DFT results

Calculations on BaMg2Si2O7 [Pnma] with r²SCAN, at 300 K with vibrations yield a mean atomic volume at T = 300 K (r²SCAN, lattice vibrations included) of 13.62 Å3/atom. When BaMg2Si2O7 (C2/c) is measured, the volume is 13.19 Å³/atom (diffraction).